Computed values

fluorite-type CoSi2 [Fm-3m], at 5 GPa
functional: PBE
remark: without LO-TO splitting
highest Γ-point phonon frequency: 347 cm⁻¹

indium gallium arsenide In2GaAs3 [P-3m1, #164]
functional: PBEsol
density: 6.814 g cm⁻³
mean NN distance: 2.742 angstrom
cell parameter a: 3.940 angstrom
cell length c: 9.501 angstrom
mean bond length between the As site and its 6 nearest neighbours: 2.774 angstrom

vanadium phosphide VP [P63/mmc, #194]
functional: PBEsol
DOS within ~0.2 eV of EF: 0.980 states/eV per atom

antiperovskite Sc3InC
functional: LDA
ΔEf: -0.8 eV/atom

zinc selenide ZnSe [P4/nmm, #129]
functional: HSE06+D3
computed band gap: 2.4 eV
measured: ZnSe (F-43m): band gap 2.6 eV (0 K)

Li2YIO6 [R-3, #148]
functional: r2SCAN
cell volume per atom: 12 A^3/atom

fluorite-type PtGa2 [Fm-3m, #225]
functional: PBE
cell volume per atom: 18 A^3/atom
measured: volume 17.21 Å³/atom (diffraction)

face-centered cubic La
functional: r2SCAN
DOS within ~0.4 eV of EF: 1.557 states/eV per atom